## fcc PdH, temperature: 300
self-consistent phonons (a learned potential corrected by PBEsol, on DFT's structure as the potential relaxed it when warm) results
lowest static frequency in the superlattice at 300 K by SCPH in a potential corrected to PBEsol: 38 cm⁻¹
static frequency of the softest mode that doubles the cell at 300 K by SCPH in a potential corrected to PBEsol: 84 cm⁻¹
static frequency of the lowest optical mode at Γ at 300 K by SCPH in a potential corrected to PBEsol: 432 cm⁻¹
anharmonicity σ at 300 K by SCPH in a potential corrected to PBEsol: 0.83
volume at 300 K by SCPH in a potential corrected to PBEsol: 8.67 Å³ per atom
vibrational free energy at 300 K by SCPH in a potential corrected to PBEsol: 27.4 meV per atom
experiment: volume = 8.12 Å³/atom (diffraction)